Calculated properties

Formula & Space group & observed & Method & Result \\
\hline
Sc2RuAg & P4/mmm & - & r2SCAN meta-GGA & dimensionless electron–phonon coupling (EPC) strength λ 0.25; share of the total EPC constant due to the three lowest-frequency phonon branches 45 %; T$_{c}$ 0.00 K; anisotropic superconducting transition temperature 0.00 K; Sommerfeld constant γ including the electron-phonon factor (1 + λ) 5.8 mJ/(K² mol of formula units); electronic density of states N(E$_{F}$) for both spin directions 0.49 per eV per atom \\
CoYC$_{2}$ & Amm2 & - & r2SCAN meta-GGA & dimensionless electron–phonon coupling (EPC) strength λ 0.26; share of the total EPC constant due to the three lowest-frequency phonon branches 22 %; T$_{c}$ 0.00 K; anisotropic superconducting transition temperature 0.00 K; Sommerfeld constant γ including the electron-phonon factor (1 + λ) 3.9 mJ/(K² mol of formula units); electronic density of states N(E$_{F}$) for both spin directions 0.33 per eV per atom \\
spinel CuRh2S4 & Fd-3m & superconducting temperature = 4.7 K & r2SCAN meta-GGA & dimensionless electron–phonon coupling (EPC) strength λ 0.63; share of the total EPC constant due to the three lowest-frequency phonon branches 36 %; T$_{c}$ 3.1 K; anisotropic superconducting transition temperature 3.2 K; McMillan T$_{c}$ 3.6 K; T$_{c}$^AD 3.7 K \\
Al$_{2}$Ti$_{5}$C$_{3}$ MAX phase & - & - & r2SCAN meta-GGA & dimensionless electron–phonon coupling (EPC) strength λ 0.18; share of the total EPC constant due to the three lowest-frequency phonon branches 13 %; T$_{c}$ 0.00 K; anisotropic superconducting transition temperature 0.00 K; Sommerfeld constant γ including the electron-phonon factor (1 + λ) 8.4 mJ/(K² mol of formula units); electronic density of states N(E$_{F}$) for both spin directions 0.30 per eV per atom \\